Computed values

| Crystal | Space group | Case | Method | Remark | Result | experimental value |
|---|---|---|---|---|---|---|
| TiVC | Pnma, no. 62 | - | r²SCAN | - | electric field gradient V$_{zz}$ at Ti -0.89 ×10²¹ V/m²; Ti-site field-gradient asymmetry parameter 0.70; Ti quadrupolar coupling constant C$_Q$ (absolute value) 5.30 MHz; position of the highest-frequency peak in the titanium NQR spectrum 1.08 MHz; electric field gradient V$_{zz}$ at V -1.30 ×10²¹ V/m²; V-site field-gradient asymmetry parameter 0.77 | - |
| Rb$_2$CuRhF$_6$ | Fm$\bar{3}$m, no. 225 | - | HSE | - | calculated bandgap 1.6 eV | - |
| Cs2CePaSe4 | P2/m | - | r2SCAN+rVV10 | - | calculated band gap including spin-orbit coupling 0.00 eV | - |
| ZrCrAs | P-62m | - | r²SCAN | - | interband ε$_2$ at 0.5 eV 39; interband ε$_2$ at 0.75 eV 43; interband ε$_2$ at 1 eV 29; interband ε$_2$ at 1.25 eV 23; interband ε$_2$ at 1.5 eV 22; interband ε$_2$ at 2 eV 22 | - |
| Sr$_3$PbSe$_4$ | P4/mmm, no. 123 | - | GGA-PBEsol | - | V/N 29 Å^3/atom | - |
| TiPdCu$_4$ | F$\bar{4}$3m, no. 216 | - | r²SCAN | - | bare conduction-electron plasma energy E$_p$ 2.73 eV; lowest plasmon excitation energy 8.75 eV; solar absorptivity of the opaque material 39 %; visible light transmittance of a 10 nm film 17 %; avg. Im ε$_{inter}$ for λ from 800 to 2500 nm 47 | - |
| Fm$\bar{3}$m Pt(110)/Fm$\bar{3}$m Co$_2$MnGa(110) interface | - | - | r2SCAN+rVV10 | - | interfacial work of separation 4.68 J m-2; minimum interfacial distance 2.54 angstrom; junction contact potential 0.632 eV | - |
| InGa$_2$As$_3$ | Cc, no. 9 | substitutional Mg on the In site (MgIn) | a hydrogen-like model (on r2SCAN+rVV10's band mass) | a hydrogen-like estimate | acceptor charge transition level referenced to the VBM 0.02 eV; deepest defect transition level, from the nearer of the VBM and CBM 0.02 eV | - |
| Rb$_3$Ca$_2$PaTe$_6$ | C2/m, no. 12 | - | r2SCAN+rVV10 | - | energy above the ground-state hull 0.0 meV atom⁻¹; cohesive energy E$_c$ 3.89 eV atom⁻¹; crystallographic density D$_x$ 4.88 g/cc; formation energy with SOC -1.490 eV atom⁻¹ | - |
| SrCaZnSb$_2$ | Cmc2$_1$, no. 36 | p-type transport | HSE06 with spin–orbit coupling | - | peak relaxation-time-normalized power factor at 300 K with S at least 100 μV K⁻¹ in absolute value 2.4 ×10¹⁰ W/(m K² s); peak relaxation-time-normalized power factor at 600 K with S at least 100 μV K⁻¹ in absolute value 9.1 ×10¹⁰ W/(m K² s) | - |
| Cu2BeGeTe4 | I-4 | at 300 K | r2SCAN+rVV10 | - | Λ$_{median}$ of heat-carrying phonons 170 nm; median v$_g$ of heat-carrying phonons 2.0 km/s; median heat-carrier lifetime 70 ps | - |
| 3R-copper gallium oxide | - | at 5 GPa | r²SCAN | without LO-TO splitting | highest-frequency Γ mode without LO–TO splitting 750 cm⁻¹ | CuGaO2 (rhombohedral delafossite, R-3m) at ambient pressure: highest zone-centre phonon = 729 cm⁻¹ (Raman spectroscopy) |
| CoPaTe$_2$ | R3m, no. 160 | - | r2SCAN+rVV10 | - | energy above the ground-state hull 151 meV atom⁻¹; cohesive energy E$_c$ 4.85 eV atom⁻¹; crystallographic density D$_x$ 7.97 g/cc; formation energy with SOC -0.644 eV atom⁻¹ | - |
| yttrium chloride | C2/m, no. 12 | - | r2SCAN+rVV10 | - | average Y Bader charge 2.18 e; average Cl Bader charge -0.73 e | - |
| Lu$_3$AlO$_6$ | Cmc2$_1$, no. 36 | - | r2SCAN, of the electrons alone, at long wavelengths | - | double refraction 0.020; index of refraction (n) 1.945 | - |
| Pnma Sb2S3(100) on P63/m Si3N4(10-10) | - | - | r2SCAN+rVV10 with HSE06 band edges | - | VBM of the film relative to the substrate 0.36 eV; CBM of the film relative to the substrate -3.65 eV | - |
| Ag$_2$Ru$_2$O$_7$ | Fd$\bar{3}$m, no. 227 | - | r²SCAN | - | optical absorption per unit volume of a small spherical particle in water between 400 and 700 nm 27 μm²/μm³; optical absorption per unit volume of a small spherical particle in water between 700 and 1350 nm 7.1 μm²/μm³ | - |
| Rb$_2$SnAs$_2$ | Ibam, no. 72 | n-type carriers | HSE06 with spin–orbit coupling | - | thermopower at 600 K for a doping level of 1e+18 cm⁻³ -476 uV/K; thermopower at 600 K for a doping level of 1e+19 cm⁻³ -299 uV/K; thermopower at 600 K for a doping level of 1e+20 cm⁻³ -200 uV/K; thermopower at 600 K for a doping level of 1e+21 cm⁻³ -117 uV/K | - |
| SrCa(O2)2 | C2/m | - | HSE | - | calculated direct band gap 4.90 eV | - |
| amorphous 55HfO$_2$-45SiO$_2$ (mol%) | - | - | r2SCAN+rVV10 | a learned potential made the glass | Cahill-Pohl minimum thermal conductivity at 300 K 0.86 W m⁻¹ K⁻¹; Cahill-Pohl minimum thermal conductivity at high temperature 0.94 W m⁻¹ K⁻¹; v$_L$ 4.41 km/s; transverse sound velocity 2.53 km/s | - |
| Rb$_2$NaFeBr$_6$ | Fm$\bar{3}$m, no. 225 | cell parameters taken from Cs$_2$NaFeBr$_6$ | r²SCAN | - | highest spin moment of any atom 4.009 Bohr magnetons | - |
| SrPdGe | P213 | - | r²SCAN | - | DOS(E$_F$) 0.21 per eV per atom | - |
| Ba$_2$BiI | R$\bar{3}$m, no. 166 | - | r2SCAN+rVV10 | - | ΔE(VB1–VB2) 0.00 eV | - |
| CuTaO$_3$ | C2/m, no. 12 | - | GGA-PBEsol | - | wavenumber of the lowest-lying optical phonon at the Brillouin zone centre (negative if imaginary) 41.50 cm⁻¹; direction-averaged optical dielectric constant 5.391; long-wavelength refractive index n$_∞$ averaged over polarisation directions 2.322 | - |
| HfSiO$_4$ covered by RhTa | - | - | r²SCAN | a learned potential made the glass; this method failed a lab check: effective work function on HfO₂ | EWF 4.286 eV | - |
| La12Pd5In | Immm | - | r²SCAN | - | average Bader volume per La atom 30.0 Å^3; average Bader volume per Pd atom 30.0 Å^3; average Bader volume per In atom 47.0 Å^3 | - |
| ordered In$_{0.25}$Al$_{0.75}$P | P$\bar{4}$3m, no. 215 | substitutional Si on the Al site (SiAl), under the most favorable growth conditions for the defect | r2SCAN with HSE06 band edges | - | defect formation enthalpy with the Fermi energy at midgap 0.10 eV | - |
| CuBiTiS$_4$ | Imma, no. 74 | - | HSE | doubtful | calculated minimum vertical band gap 0.538 eV | - |
| KBa$_2$PCl$_2$ | P6$_3$/mmc, no. 194 | - | r²SCAN | - | modulus of elasticity in shear 13 GPa; elastic modulus (E) 34 GPa | - |
| Sc$_4$RhGa$_3$ | P4/mmm, no. 123 | - | HSE | - | N(E) within ~0.2 eV of E$_F$ 0.340 states/eV per atom | - |
| Hf(0001) on MoN(10−11) (δ-MoN structure) | - | - | r2SCAN+rVV10 | this method failed its lab check | interfacial work of separation 4.72 J m-2; work of adhesion (capped at twice the metal surface energy) 4.33 J m-2; wetting angle θ 0 degrees | - |
| Rb$_3$ClBr$_2$ | P$\bar{3}$m1, no. 164 | - | GGA-PBEsol | - | C13 11.80 GPa; C33 20.52 GPa; C44 11.61 GPa; ν$_{VRH}$ 0.285; polycrystalline P-wave velocity 2.741 km/s; polycrystalline shear wave velocity 1.503 km/s | - |